First-principles data

With r²SCAN+rVV10, we obtain for the hexagonal MoS2(0001)/PbFCl-type LaSF(001) interface a work of separation (WoS) of 0.303 J/m2, a minimum distance across the interface d_min of 3.45 angstrom and an interface dipole barrier of -0.0894 eV. Calculations on silver indium telluride (P-4m2) with r²SCAN + SOC (remark: The undoped crystal's own electrons and holes change the coefficient by 10 μV/K or more up to 10¹⁸ per cm³ at 300 K, up to 10¹⁹ at 600 K and up to 10²⁰ at 900 K, and the second set's often at heavier doping and lower temperature too. Those values, of which some even have their sign reversed, hang on the gap, and on giving electrons and holes the same relaxation time. r2SCAN usually makes a gap too narrow. HSE06 gives these bands a gap of 0.45 eV) yield an undoped thermopower S at 300 K with relaxation time inversely proportional to the DOS of -176 μV K⁻¹, an undoped thermopower S at 600 K with relaxation time inversely proportional to the DOS of -95 μV K⁻¹ and an undoped thermopower S at 900 K with relaxation time inversely proportional to the DOS of -71 μV K⁻¹. With r²SCAN, we obtain for HfRuTe (F-43m) (temp. 300 K) a κph of 17 W m⁻¹ K⁻¹, a kL (no isotope scattering) of 18 W m⁻¹ K⁻¹, a lattice thermal conductivity κL for 100 nm grains of 10 W m⁻¹ K⁻¹, a thermal diffusivity due to phonons of 8.9 mm²/s, a volumetric heat capacity at constant volume of 1.93 MJ/(m³ K) and a specific-heat-weighted anharmonic phonon linewidth in percent of frequency of 0.45. Calculations on C14H7Cl2FN2O3 (P-1) with r²SCAN+rVV10 yield a mean Bader charge on carbon atoms of 0.46 e, a mean Bader charge on hydrogen atoms of 0.11 e, a mean Bader charge on oxygen atoms of -1.17 e, a mean Bader charge on nitrogen atoms of -1.28 e, a mean Bader charge on chlorine atoms of -0.21 e and a mean Bader charge on fluorine atoms of -0.69 e. With r²SCAN, we obtain for L10 NiCu (P4/mmm) a Ni atomic magnetic moment μ(Ni) of 0.37 Bohr magnetons. With r²SCAN+U, we obtain for ZnFeTi(PO4)3 (R3c) (temp. 300 K) a force from third-order IFCs as % of that from second-order IFCs at classical thermal displacements of 13, a percentage of the inverse lifetime of heat-carrying phonons due to four-phonon collisions of 20 and a percentage of κ_lat carried by phonon coherences of 37. With r²SCAN, we obtain for Mn4GaS5 (I4/m) a ρ of 4.29 g/cm^3, a formation energy with respect to competing phases of 120 meV/atom, an atomization energy per atom of 3.98 eV/atom and an electronic density of states at the Fermi level N(EF) of 0.04 per eV per atom. Calculations on CsCu3O2 (P-3m1) with r²SCAN yield an electric field gradient Vzz at Cs of 0.51 ×10²¹ V/m², an electric field gradient asymmetry η at the cesium nucleus of 0.00, a magnitude of e²qQ/h at the Cs site of 0.042 MHz, a max. NQR freq. (Cs) of 0.009 MHz, an electric field gradient Vzz at Cu of -7.34 ×10²¹ V/m² and an electric field gradient asymmetry η at the copper nucleus of 0.03. With r²SCAN, we obtain for Rb2SiP4O13 (P-1) a modulus of rigidity of 24.9 GPa, a Young's modulus of elasticity of 60.6 GPa, a negative ratio of transverse to axial strain of 0.22, a ρ of 3.15 g/cm^3, a bulk modulus under hydrostatic loading of 30.2 GPa and a universal anisotropy of 2.6. Calculations on ZrPd9Sn2 (P4/mmm) with r²SCAN yield an abs. cross section per particle volume (small sphere in water, 400–700 nm) of 13 μm²/μm³ and an abs. cross section per particle volume (small sphere in water, 700–1350 nm) of 3.0 μm²/μm³. Calculations on caesium uranyl nitrate (R-3c) with r²SCAN yield a strongest infrared line wavenumber of 1536 cm^-1, a band strength A of the most intense IR absorption of 3117 km/mol, an IR intensity summed over all modes of 6631 km/mol and a maximum polar-mode LO frequency ωLO of 1576 cm^-1. Calculations on wolframite-type indium vanadate (P2/c) with r²SCAN yield a calculated E_gap of 1.98 eV. Experimentally, TiNi (P21/m) has a volume of 13.73 Å³/atom (diffraction). With r²SCAN, we obtain for nickel titanium (I4/mmm) a mean atomic volume of 13.4 Å³/atom. Calculations on calcite-type ferric borate (temp. 300 K) with r²SCAN+U yield a median mean free path of heat carriers of 36 nm, a thermal-conductivity-weighted median phonon group velocity of 4.5 km/s and a median τ of heat-carrying phonons of 7.2 ps. With r²SCAN, we obtain for Rb2K3WO6 (C2/m) a calculated band gap in the semiconducting spin channel of 4.03 eV. Calculations on CuZn2GaO4 (Pmn21) with GGA-PBEsol yield a calculated minimum direct band gap of 0.43 eV. With r²SCAN, we obtain for LuB2C (Pbam) an electronic DOS at the Fermi energy of 0.18 per eV per atom. With DD-RSH-CAM, we obtain for an Au-on-Y antisite in Y3Au3Bi4 (I-43d) (remark: further charges may be stable) a (0/-) level relative to the valence band maximum of 0.00 eV, a (0/-) level's depth below the conduction band minimum of 0.60 eV, a (-/2-) level relative to the valence band maximum of 0.03 eV and a (-/2-) level's depth below the conduction band minimum of 0.57 eV. Calculations on amorphous Si90Zr10 oxynitride with 42% N with r²SCAN+rVV10 (remark: a learned potential made the glass) yield a mass density of 3.03 g/cm^3. With r²SCAN, we obtain for LiLa2OsO6 (P2_1/c) a hull distance of 0.0 meV/atom, an atomization energy per atom of 6.18 eV/atom, a ρ of 7.63 g/cm^3 and a DFT+SOC formation energy of -2.718 eV/atom. Experiment gives Al on InP a Schottky barrier for electrons of 0.51 eV (n-type) and a Schottky barrier for holes of 0.62 eV (single crystal, (100) face, in situ cleaned, p-type, XPS). Calculations on the Al/InP(100) interface with r²SCAN with HSE06 band edges (remark: this method failed a lab check: a barrier's change between two contacts on one III–V crystal; this method failed a lab check: a barrier's change between two nitrides or other such compounds on Si or Ge) yield an n-type Schottky barrier height of 0.24 eV and a p-type Schottky barrier height of 1.09 eV. Calculations on the neutral La vacancy (next to 3 Pd and 4 Pt) in La4PtPd3 (Pmm2) (relative to the pure elements, supercell of 32 atoms) with r²SCAN (remark: doubtful) yield a formation enthalpy of 2.91 eV. With MACE-MPA-0 (machine-learned potential), we obtain for CaLa2MnO6 (R-3) a c44 of 32.55 GPa, a Poisson's ratio νH in the Hill approximation of 0.356, a polycrystalline longitudinal sound velocity of 5.550 km/s, a polycrystalline transverse sound velocity of 2.623 km/s and a θD from the mean sound velocity of 369.6 K. Calculations on an interstitial He atom in Hf2Ta4Os2Rh5Sb5Te2 (C2) with r²SCAN yield a He-induced change in net cell magnetic moment (one atom added) of 0.00 Bohr magnetons.